crystal & space group & case & method & remark & result & measured \\
\hline
Mo$_2$O$_4$(P$_2$O$_7$) & Pnma & S$_{\mathrm{O}}$ center, 4c site at fractional coordinates (0.05, 0.25, 0.08), growth optimized for forming this defect & r2SCAN with HSE06 band edges & - & defect formation energy at the valence band maximum (q = +4) -4.54 eV; defect formation energy at the valence band maximum (q = +3) -2.77 eV; defect formation energy at the valence band maximum (q = +1) 1.17 eV; defect formation energy at the valence band maximum (q = 0) 2.86 eV & - \\
β-Al$_{1.5}$In$_{0.25}$Ga$_{0.25}$O$_3$–β-AlIn$_{0.5}$Ga$_{0.5}$O$_3$ heterointerface (substrate: β-Ga$_2$O$_3$(010)) & - & - & a dielectric-dependent hybrid+SOC & this method failed a lab check: barrier for holes & E$_v$(first layer) - E$_v$(second layer) -0.127 eV & - \\
Y$_2$Ag$_2$Al & Immm & - & r2SCAN meta-GGA & - & formation energy from the elements -0.4 eV atom⁻¹ & - \\
RbCu$_2$I$_3$ & Cmcm & - & r2SCAN meta-GGA & - & calculated bandgap energy 2.6 eV & - \\
SrSnS$_2$ & P2$_1$/m & (010)-oriented surface, thickness t = 10.4 Å & DFT (PBEsol) & - & conduction band minimum below the vacuum level 3.3 eV & - \\
RbKNaAgF$_6$ & F$\bar{4}$3m & fixed RbKNaCuF$_6$ cell & HSEsol & - & calculated bandgap energy 0.0 eV & - \\
La$_3$Ge$_2$Si$_2$ & C2/m & - & r2SCAN meta-GGA & - & stiffness coefficient c$_{46}$ -5.5 GPa & - \\
Ba3SiO5 & I4/mcm & (112) surface, ending in half a plane of Ba over O & r2SCAN meta-GGA & - & isotropic surface stress f (tensile positive) 0.0 N/m & - \\
PdAsSe & P2$_1$3 & - & r2SCAN meta-GGA & - & EFG tensor eigenvalue V$_{zz}$ for As 15.0 ×10²¹ V/m²; electric field gradient asymmetry η at the arsenic nucleus 0.00; magnitude of e²qQ/h at the As site 113 MHz; highest ν$_{NQR}$(As) 56.4 MHz; EFG tensor eigenvalue V$_{zz}$ for Se 13.2 ×10²¹ V/m²; electric field gradient asymmetry η at the selenium nucleus 0.00 & - \\
Zn$_2$InAs$_2$ & P$\bar{3}$m1 & - & r2SCAN meta-GGA & - & Drude plasma energy ħΩ_p 4.41 eV; Fermi velocity v$_F$ (rms) 8.18 ×10⁵ m/s; electrical resistivity times electron MFP 22.2 ×10⁻¹⁶ Ω m²; min. plasma freq. 4.16 eV; maximum Drude plasma frequency 4.54 eV; product of resistivity and electron mean free path along the most favourable axis 21.5 ×10⁻¹⁶ Ω m² & - \\
EuSnTeO6 & P312 & T = 300 K & r2SCAN meta-GGA & - & a-axis phonon thermal conductivity κ$_{ph}$ 6.4 W/m·K; κ$_{lat}$ (b axis) 6.4 W/m·K; c-axis lattice thermal conductivity 3.9 W/m·K & - \\
Ti$_3$Mo$_4$C$_7$ & R3 & - & r2SCAN meta-GGA & - & cell volume per atom 10 Å³/atom & - \\
K$_2$SrBe$_2$Cl$_8$ & R$\bar{3}$m & - & r2SCAN meta-GGA & - & E_above_hull 19 meV/atom; cohesive energy per atom 3.78 eV atom⁻¹; D$_{calc}$ 2.43 g/cm^3 & - \\
Y$_2$RuPt & P4/mmm & - & r2SCAN meta-GGA & - & avg. Bader charge (Y) 1.63 e; avg. Bader charge (Ru) -1.58 e; avg. Bader charge (Pt) -1.68 e & - \\
Na$_4$PbGe$_2$Se$_6$ & C2 & - & r2SCAN+rVV10 & - & EFG tensor eigenvalue V$_{zz}$ for Pb -1.45 ×10²¹ V/m²; electric field gradient asymmetry η at the lead nucleus 0.10; EFG tensor eigenvalue V$_{zz}$ for Ge -5.45 ×10²¹ V/m²; electric field gradient asymmetry η at the germanium nucleus 0.10; magnitude of e²qQ/h at the Ge site 25.8 MHz; highest ν$_{NQR}$(Ge) 4.30 MHz & - \\
CaZn$_2$Sb$_2$ & P$\bar{3}$m1 & - & r2SCAN+rVV10 & - & cell volume per atom 25 Å³/atom & volume 25.50 Å³/atom (diffraction) \\
CaAg$_2$GeS$_4$ & I222 & - & r2SCAN meta-GGA & - & n-type DOS effective mass 0.29 m_e; electron effective density of states (Nc) at 300 K 4e+18 cm⁻³; energy distance from the lowest conduction band to the next 1.03 eV; hole effective mass 0.43 m_e; effective hole mass for density of states calculations 0.50 m_e; effective valence band density of states (300 K) 8.9e+18 cm⁻³ & - \\
Sr$_7$W$_4$O$_{19}$ & C2/m & - & r2SCAN meta-GGA & - & E_above_hull 4 meV/atom; cohesive energy per atom 6.23 eV atom⁻¹; D$_{calc}$ 6.91 g/cm^3; heat of formation with spin-orbit effects included -2.943 eV atom⁻¹ & - \\
tetragonal triiron boride & I$\bar{4}$ & evaluated at temperature T = 300 K & r2SCAN meta-GGA & - & phonon frequency below which 50% of the heat is carried 76 cm-1; phonon frequency below which 90% of the heat is carried 197 cm-1 & - \\
BaSrIrO$_4$ & I4mm & - & HSE06 hybrid DFT & - & calculated bandgap energy 0.0 eV & - \\
ordered CsBr$_{0.75}$I$_{0.25}$ & Cmmm & fixed Fr$_4$Br$_3$I cell & DFT (PBEsol) & - & low-frequency dielectric constant 7 & - \\
Cs$_2$BeSiS$_4$ & Fddd & - & r2SCAN+rVV10 & - & cell volume per atom 28 Å³/atom & - \\
Ti2Pd8Ge & Immm & - & r2SCAN meta-GGA & - & EFG tensor eigenvalue V$_{zz}$ for Ti -2.16 ×10²¹ V/m²; electric field gradient asymmetry η at the titanium nucleus 0.66; magnitude of e²qQ/h at the Ti site 12.9 MHz; highest ν$_{NQR}$(Ti) 2.64 MHz; EFG tensor eigenvalue V$_{zz}$ for Ge 6.98 ×10²¹ V/m²; electric field gradient asymmetry η at the germanium nucleus 0.77 & - \\
cubic Ge(100) with a cubic NaF(100) overlayer & - & - & r2SCAN+rVV10 & - & work of interfacial separation 0.244 J/m²; shortest film–substrate distance 2.01 Å; potential step due to the interface dipole -1.42 eV & - \\
KSbTeO$_6$ & Imma & - & r2SCAN meta-GGA & - & elastic shear modulus 87 GPa; elastic modulus 212 GPa & - \\
Ba2N2Br & C2/c & - & PET-MAD-S 1.6 (machine-learned potential) & - & arithmetic mean of the Voigt and Reuss shear moduli 19.86 GPa; VRH-averaged elastic modulus E 50.50 GPa; Poisson's ratio ν$_H$ in the Hill approximation 0.271; v$_L$ (polycrystal) 3.549 km/s; isotropic aggregate V$_S$ 1.988 km/s; θ$_D$^el 224.5 K & - \\
CaB$_5$O$_7$F$_3$ & Cmc2$_1$ & evaluated at temperature T = 300 K & r2SCAN meta-GGA & - & 50% thermal conductivity accumulation frequency at 100 nm grain size 87 cm-1; 90% thermal conductivity accumulation frequency at 100 nm grain size 580 cm-1 & - \\
Ca$_3$GeF$_2$ & Cmcm & - & PBE0 & - & calculated minimum direct band gap 2.072 eV; arithmetic mean of the Voigt and Reuss shear moduli 27.00 GPa; VRH-averaged elastic modulus E 67.50 GPa; Poisson's ratio ν$_H$ in the Hill approximation 0.250; v$_L$ (polycrystal) 5.245 km/s; isotropic aggregate V$_S$ 3.028 km/s & - \\
BiCdS2Cl & Pnma & - & r2SCAN shifted to the HSE06 gap+SOC & - & calculated offset of the absorption onset above the band gap 0.16 eV; direct absorption onset at α = 10 μm⁻¹ 2.76 eV; α at 589 nm (direct transitions only) 0.00 per μm; ideal PCE at 0.5 μm absorber thickness (direct transitions only) 13.9 % & - \\
Na$_3$ScPu$_2$Te$_6$ & C2/m & - & r2SCAN+rVV10 & - & Sc–Te nearest-neighbor distance 2.97 Å; Pu–Te nearest-neighbor distance 3.13 Å; Na–Te nearest-neighbor distance 3.17 Å & - \\
NiRu$_3$Cu$_8$ & P$\bar{3}$m1 & fixed Co$_3$NiCu$_8$ cell & r2SCAN meta-GGA & without LO-TO splitting & ω$_{max}$(Γ) 315 cm-1 & - \\
CaIrSn & P$\bar{6}$2m & - & r2SCAN meta-GGA & - & hyperbolic bandwidth 0.00 eV; average interband ε₂ between 800 and 2500 nm 40 & - \\